| formula | space group | system | method | remark | net magnetic moment μ [μ_B/atom] | expt. |
|---|---|---|---|---|---|---|
| WCrO₄ | Cmmm, No. 65 | - | r2SCAN+U | - | 0.67 | - |
| SnC₂O₆ | Pa3̄, No. 205 | - | r2SCAN+rVV10 | - | 0.00 | - |
| Pu₂SeS₂ | Immm, No. 71 | - | r2SCAN+rVV10 | - | 0.00 | - |
| CoNb | Pm-3m | on the lattice of CoV | LDA | - | 0.00 | - |
| post-perovskite CoNaF₃ | - | - | r2SCAN+U | - | 0.00 | - |
| Li2SnS3 | C2/c | - | r²SCAN | - | 0.00 | - |
| SnFe | P4/mmm, No. 123 | - | r²SCAN | - | 0.00 | - |
| Ba2CaC6O6N6 | R-3 | - | r²SCAN | - | 0.00 | - |
| ZrLaTlO₄ | P4/nmm, No. 129 | - | r2SCAN+rVV10 | - | 0.00 | - |
| Li2UGeSe4 | P2/m | - | r²SCAN | - | 0.00 | - |
| Am2ON | R-3m | - | r²SCAN | - | 3.25 | - |
| Co3FeO4 | Pm-3m | - | r²SCAN | - | 0.00 | - |
| TlAg₂Pd₂₄Ca₅ | Cmmm, No. 65 | - | r²SCAN | - | 0.00 | - |
| Cu₃Se₄ | R3̄m, No. 166 | - | optB86b-vdW | - | 0.00 | - |
| AlMnV₆ | Amm2, No. 38 | - | r²SCAN | - | 0.03 | - |
| W₂TaC₂ | R3̄m, No. 166 | - | r²SCAN | - | 0.00 | - |
| Co₂Sc₅ | C2/c, No. 15 | - | r²SCAN | - | 0.00 | - |
| Mg₄ScLa₅ | P4/mmm, No. 123 | - | r²SCAN | - | 0.01 | - |
| full-Heusler AlCo₂Mn | - | (001) biaxial strain, ε_∥ = +1.5%, ε_⊥ = 0 | PBEsol | - | 1.01 | unstrained AlCo2Mn (Fm-3m): saturation moment per atom = 0.99 μB (polycrystal, 5 K, SQUID magnetometry) |
| Fe2Ir | I4/mmm | - | r²SCAN | - | 2.31 | - |
| RhSbTe | P2₁3, No. 198 | - | r2SCAN+D4 | - | 0.00 | - |
| CsRb4P4 | C2/m | - | r2SCAN+rVV10 | - | 0.00 | - |
| MnIrO4 | Cmmm | - | r²SCAN | - | 0.35 | - |
| Dy3Pt5Ga6 | Immm | - | r²SCAN | 4f moments left out | 0.00 | - |